DFT results

CuMgO6Si2 in C2/c by HSE06 hybrid DFT → calculated smallest valence-to-conduction band separation at the same k-point 3.86 eV
orthorhombic disilver sulfate in Fddd by r²SCANh → calculated smallest valence-to-conduction band separation at the same k-point 2.92 eV
BaHfN2 (001) (P4/nmm) covered by AlGaAs2 (001) (P-4m2) [zincblende (100)] by r²SCAN+rVV10 with HSE06 band edges → valence band discontinuity ΔEv (positive if higher in the film) 0.54 eV, conduction band discontinuity ΔEc (positive if higher in the film) 0.15 eV
LaNaO6Zr2 in Imm2 by r2SCAN meta-GGA → average electron effective mass 1.10 m0
Cu2ZnIn2Se4S in Cm by DFT (PBEsol) → lattice parameter a 20.94 angstrom, cell parameter along the b axis 4.033 angstrom, unit-cell parameter c 5.662 angstrom, ρ 5.557 g/cm3, average distance from each atom to its closest neighbor 2.389 angstrom, ∠(a, c) of the conventional cell 105.7 deg
RbMnTe2 in I-4m2 by r²SCAN+rVV10 → elastic stiffness constant C11 39.8 GPa, elastic stiffness constant C12 13.1 GPa, elastic stiffness constant C13 22.9 GPa, elastic stiffness constant C33 28.7 GPa, elastic stiffness constant C44 15.6 GPa, elastic stiffness constant C66 11.1 GPa
Ba2CuAg in Pmc21 by r2SCAN meta-GGA → principal EFG component Vzz at the Cu site 3.33 ×10²¹ V/m², ηQ(Cu) 0.87, abs(CQ) for Cu 17.7 MHz, highest Cu NQR frequency 9.89 MHz, principal EFG component Vzz at the Ag site 7.28 ×10²¹ V/m², ηQ(Ag) 0.90
CuPt in P4/nmm by DFT (PBEsol) → lowest zone-center optical phonon frequency (negative if imaginary) 91.17 cm-1
LiAuZn2 in Fm-3m, (311) surface by r2SCAN meta-GGA → surface formation energy 1.10 J/m²
IrO6Y2 in P21/c by r2SCAN meta-GGA → DOS effective mass md* of the conduction band 3.6 m0, NC (300 K) 1.7e+20 cm⁻³, energy of the next same-spin conduction band above the lowest conduction band 0.17 eV, hole effective mass 4.2 m0, effective hole mass for density of states calculations 7.4 m0, effective density of states for holes at T = 300 K 5e+20 cm⁻³
Cs4CuK2O8Si2 in P42/mnm by r²SCAN+SOC → orbital moment of Cu for c-axis magnetisation 0.021 Bohr magnetons, orbital moment μL of Cu for spins parallel to the a axis 0.044 Bohr magnetons
NaLiCaBr4 in Pnma by PBEsol ΔSCF, scaled to measurement → predicted lowest Ce³⁺ 4f → 5d excitation energy 3.67 eV
CoNiRh6 in Pmma, 2/2 SL by DFT (PBEsol) (remark: doubtful) → DOS near EF (about ±0.4 eV) 1.476 states/eV per atom, maximum local spin moment 1.813 Bohr magnetons
C4H14Cl2NO8Sm in P21 by r²SCAN+rVV10 → K0 24 GPa
Ra2InO3F in P4/nmm by HSE06 hybrid DFT → calculated smallest valence-to-conduction band separation at the same k-point 3.77 eV, calculated Eg^SOC 3.19 eV, calculated minimum vertical band gap in the presence of SOC 3.58 eV
Ge3C in Imm2 by DFT-LDA → lowest zone-center optical phonon frequency (negative if imaginary) 24.44 cm-1
Ba3P3Sn in P21/c, N(P) center, at (0.34, 0.03, 0.08), Wyckoff 4e, for the growth condition that minimizes the defect's E_f by r²SCAN+rVV10 with HSE06 band edges (remark: further charges may be stable) → formation energy at the VBM for charge state 0 1.88 eV, formation energy at the VBM for charge state -1 2.88 eV, formation energy at the VBM for charge state -2 3.81 eV
MnTa8 in I4/mmm by r2SCAN meta-GGA → ρ 15.9 g/cm3
1T'-tungsten(IV) telluride in P21/m by r²SCAN+rVV10 → reflection dip wavelength λ_dip 660 nm, dip reflectance 35 %
AgGaMg2Se4 in Pmn21 by r2SCAN meta-GGA → ρ 4.38 g/cm3, decomposition energy ΔEd (compound minus competing phases) 7 meV atom⁻¹, cohesive energy 3.41 eV atom⁻¹
α-zirconium monosilicide, tin dissolved at low concentration by r2SCAN meta-GGA (remark: it replaces Si; with a chemical potential of -1.24 eV for the replaced atom) → dissolution energy from the elemental solute 0.37 eV
HgI3Rb in P21/c by r²SCAN+rVV10 → ρ 5.20 g/cm3, decomposition energy ΔEd (compound minus competing phases) -4 meV atom⁻¹, cohesive energy 2.09 eV atom⁻¹
BaCaO6SeSr in F-43m by r2SCAN meta-GGA (remark: signs depend on the cell's orientation) → piezo coefficient d14 -14.3 pC/N
Ca2IP in R-3m by r²SCAN+rVV10 → high-frequency edge of the phonon DOS 339 cm-1, highest zone-center longitudinal optical phonon frequency 339 cm-1, average phonon frequency ⟨ω⟩ 161 cm-1, θD (from mean phonon frequency) 310 K, maximum phonon gap width Δω_max 18 cm-1, zero-point energy (ZPE) 30.0 meV atom⁻¹
gadolinium orthoaluminate in R-3c by r2SCAN meta-GGA (remark: without LO-TO splitting) → highest Γ-point phonon frequency 775 cm-1
Zr2Ti3Ru in R-3m by r2SCAN meta-GGA → abs(CQ) for Ti 12.9 MHz, highest Ti NQR frequency 2.53 MHz, principal EFG component Vzz at the Ru site 15.3 ×10²¹ V/m², ηQ(Ru) 0.00, abs(CQ) for Ru 171 MHz, highest Ru NQR frequency 51.2 MHz
Al10CuPtW4 in Fmmm, Zn(Al) center (next to 6 Al, 1 Cu, 1 Pt and 4 W), 1/20 substitution by r²SCAN+SOC → DOS near EF (about ±0.4 eV) 0.333 states/eV per atom
Co3MgSb3Ta2 in Cc by r2SCAN meta-GGA → cell volume per atom 17.4 A^3/atom
TiCoSn in Pnma by r2SCAN meta-GGA → magnetic moment per atom 0.00 μ_B/atom [lab value: TiCoSn (C1_b half-Heusler, F-43m): saturation moment per atom = 0.119 μB]
AgAuBaSe4Sn in C2 by r²SCAN+rVV10 → E above hull 13 meV atom⁻¹, cohesive energy 3.77 eV atom⁻¹, ρ 6.41 g/cm3, formation energy per atom including spin-orbit coupling -0.824 eV atom⁻¹
CaO6OsRa2 in Fm-3m by r2SCAN meta-GGA → principal EFG component Vzz at the Ra site -3.22 ×10²¹ V/m², ηQ(Ra) 0.00, principal EFG component Vzz at the Ca site -0.18 ×10²¹ V/m², ηQ(Ca) 0.00, abs(CQ) for Ca 0.175 MHz, highest Ca NQR frequency 0.038 MHz
AlMgSc2 in P4/mmm by r2SCAN meta-GGA → density of states at the Fermi level 0.58 per eV per atom